First-principles data

DFT (r2SCAN) gives AsNiP₂Si [Cm, monoclinic] an absorption cross section per particle volume (C_abs/V) for a small sphere immersed in water, 400 to 700 nm of 10 μm²/μm³ and an absorption cross section per particle volume (C_abs/V) for a small sphere immersed in water, 700 to 1350 nm of 7.5 μm²/μm³.
DFT (r2SCAN) gives Cu₂GaInTe₄ [I4̄2m, tetragonal] a ΔHf of -0.35 eV atom⁻¹.
DFT (PBE) predicts that B₆Ca [Pm3̄m, cubic] has a bulk elastic modulus of 150 GPa. In experiments on it, the bulk modulus is 170 GPa (powder, synchrotron XRD in a diamond anvil cell at room temperature).
DFT (r2SCAN) predicts that LaCe2CuN4 [Cmcm] has an electron effective mass along the a axis of 6.2 m_e, an effective mass of electrons along the crystallographic b axis of 12 m_e and an electron effective mass along [001] of 14 m_e.
r2SCAN+rVV10 predicts that BNiSb₂ [Cmmm, orthorhombic] has a ΔHf of 0.07 eV atom⁻¹.
r2SCAN with hybrid band edges, after melting in r2SCAN gives a-Hf₀.₈Zr₀.₂O₂ on top of Si (remark: this method failed its lab check) an electron barrier height of 1.393 eV and a hole barrier height of 3.556 eV.
r2SCAN+rVV10 gives Cl₅HgPt [C2/c, monoclinic] an interband contribution to ε2 at 3 eV of 2.8 and an interband contribution to ε2 at 5 eV of 4.5.
DFT (r2SCAN) predicts that Ag₆Te₂Tl(0 0 1) surface [P4/mmm, tetragonal] has a surface formation energy of 0.15 J/m2.
DFT (r2SCAN) predicts that Al₅CuHf [P4/mmm, tetragonal] has a mean Bader atomic volume of hafnium of 16.9 Å³, a mean Bader atomic volume of copper of 24.9 Å³ and a mean Bader atomic volume of aluminum of 14.6 Å³.
hybrid DFT (HSE06) predicts that a substitutional oxygen impurity at the antimony site in BaCaMgPSb [Cmc2₁, orthorhombic] has a donor level (+/0) above Ev of 1.27 eV and a donor ionization energy (+/0) of 0.03 eV.
DFT (r2SCAN) predicts that FeV₇ [I4/mmm, tetragonal] has a mean Bader atomic volume of vanadium of 12.4 Å³ and a mean Bader atomic volume of iron of 15.9 Å³.
DD-RSH-CAM gives wurtzite BeTe (ε_biax = +0.75% in the (112̄0) plane) a calculated Eg^dir of 3.662 eV. Experimentally, unstrained BeTe (F-43m) has a smallest direct gap of 4.1 eV (298 K).